Calculated properties

Calculations on FeAs (I41md, tetragonal) with r2SCAN+rVV10 yield a calculated bandgap energy of 0.0 eV. Experimentally, FeAs (Pnma) has a band gap of 0 eV (metallic, no gap).

With r2SCAN, we obtain for AgCuGeF6 (P-31c, trigonal) a calculated bandgap energy of 0.0 eV.

Calculations on Rb2Ag2ZrS4 (C222, orthorhombic) with HSE06 yield a calculated bandgap energy of 3.0 eV.

With LDA, we obtain for Ba3Ta2CrO9 (P-3m1, trigonal) a calculated bandgap energy of 0.0 eV.

Calculations on Pb2SnS3 (Imm2, orthorhombic) with HSE06 yield a calculated bandgap energy of 0.4 eV.

With HSE06, we obtain for KAuS2O8 (P-1, triclinic) a calculated bandgap energy of 3.6 eV.

With HSE06, we obtain for As2Po (P-3m1, trigonal) a calculated bandgap energy of 0.0 eV.

Calculations on ScMnGe (P-62m) with HSE06 yield a calculated bandgap energy of 0.0 eV.

With HSE06, we obtain for chalcopyrite CdGeP2 (I-42d, tetragonal) (-3% (110) biaxial strain, out-of-plane dimension fixed) a calculated bandgap energy of 1.8 eV. Measurements on unstrained CdGeP2 (I-42d) find a band gap of 1.8 eV.

Calculations on FeSnN2 (Pna21, orthorhombic) with r2SCAN yield a calculated bandgap energy of 0.0 eV.

Calculations on CuGaGeTe4 (I-4) with QSGW yield a calculated bandgap energy of 1.1 eV.

Calculations on Zr3Rh (I-42m, tetragonal) with r2SCAN yield a calculated bandgap energy of 0.0 eV. In the lab, Zr3Rh (phase not stated) shows a band gap of 0 eV (a metal, no gap).